According to HSE06, CaGe3Te4 (space group Pm-3m, No. 221) has a computed band-gap energy of 0.77 eV.

According to HSEsol, SnSi7 (space group P-43m) has a computed band-gap energy of 0.67 eV.

When CdSb2O6 (P-31m) is measured, the band gap is 3.48 eV (powder, diffuse reflectance). According to DD-r2SCANH with spin-orbit coupling, CdSb2O6 (space group P-31m, No. 162) has a computed band-gap energy of 4.76 eV.

At the r²SCAN level, TaNi6Al (space group Fm-3m, No. 225) shows a computed band-gap energy of 0.00 eV.

Experiment gives Rb2SnCl6 (Fm-3m) at ambient pressure an optical gap of 4.42 eV (powder, diffuse reflectance). According to HSE06@PBE, vacancy-ordered double perovskite Rb2SnCl6 (space group Fm-3m) (at 1.5 GPa) has a computed band-gap energy of 3.75 eV.

According to HSE06, Ni2Se3S (space group P2_1, No. 4) has a computed band-gap energy of 0.68 eV.

According to HSEsol, TlCaI3 (space group Imma) has a computed band-gap energy of 3.61 eV.

Measurements on SrHfO3 (cubic perovskite, Pm-3m) find a band gap of 6.1 eV. According to LDA, strontium hafnate (space group P4/mbm, No. 127) has a computed band-gap energy of 3.54 eV.

When unstrained SiC (3C, F-43m) is measured, the band gap is 2.36 eV (298 K). According to GW (G0W0 from PBE), 3C-SiC (space group F-43m) (-2.4% biaxial strain in the (001) plane) has a computed band-gap energy of 1.98 eV.

According to HSE06, Ba3Si2O7 (space group C2, No. 5) has a computed band-gap energy of 6.15 eV.

According to HSE06, Tb6MgO6Cl8 (space group P-3m1, No. 164) (remark: 4f levels left out) has a computed band-gap energy of 5.70 eV.

According to HSE06, CaCuAs (space group P6_3/mmc, No. 194) has a computed band-gap energy of 0.52 eV.

According to PBE, YRh2Pb (space group Fm-3m, No. 225) has a computed band-gap energy of 0.00 eV.

Measurements on CeSi (Pnma) find a band gap of 0 eV (FeB type, a metal, no gap). At the r²SCAN level, CeSi (space group Pnma) shows a computed band-gap energy of 0.00 eV.

According to PW91, ZrTiSe4 (space group P21/m) has a computed band-gap energy of 0.34 eV.

Experiment gives LiCl (Fm-3m) a band gap of 9.5 eV (approximate, exciton absorption not clearly separated, optical absorption). According to HSE06, lithium chloride (space group F-43m, No. 216) has a computed band-gap energy of 7.38 eV.

At the PBE level, a (110) film of InSb (about 9 Å thick, with As for the outermost Sb) shows a computed band-gap energy of 0.71 eV.

According to HSEsol, AlSi3As (space group Cc, No. 9) has a computed band-gap energy of 1.07 eV.

According to HSE06, K4BrCl3 (space group Pm-3m) has a computed band-gap energy of 6.16 eV.

According to PBE, Ge3Si6C (space group Cm, No. 8) has a computed band-gap energy of 0.00 eV.

At the HSE06@PBE level, MgHgSe2 (space group P-4m2, No. 115) shows a computed band-gap energy of 1.48 eV.

According to HSE06, Sb2O2IBr (space group Cm, No. 8) has a computed band-gap energy of 2.72 eV.

According to revPBE, a sheet of In2TeSe has a computed band-gap energy of 1.22 eV.

At the PBEsol level, CoAg (space group R-3m, No. 166) (alternating spin-up and spin-down (11-20) planes) shows a computed band-gap energy of 0.00 eV.